Calculations on tetragonal Zr₂As₃Se in P4mm, tetragonal with a learned potential, harmonic, at constant volume, on a structure that the potential relaxed and DFT didn't yield a harmonic heat capacity at 298 K by a learned potential of 141.0 J/(mol K).
Calculations on rhombohedral TaEuN₂ in R3̄m, rhombohedral with PBEsol, harmonic, at constant volume yield a vibrational heat capacity at 298 K from PBEsol harmonic phonon calculations of 80.4 J/(mol K).
With PBEsol, harmonic, we obtain for rhombohedral TaSn₂ScO₆ in R3m, rhombohedral a PBEsol first phonon gap edge ratio (upper/lower, 1 if gapless) of 1.1, a harmonic ZPVE at the GGA-PBEsol level of 55.0 meV/atom and a PBEsol vibrational entropy S_vib at 298 K of 251 J/(mol K).
Measurements on Pd2CaP2 (I4/mmm) find a Sommerfeld coefficient of 6.2 mJ/(mol K²) (by low-temperature heat capacity, on a single crystal). With PBEsol with the coupling to phonons, we obtain for tetragonal Pd₂CaP₂ in I4/mmm, tetragonal an electronic heat capacity coefficient γel of 5.95 mJ/(mol K²).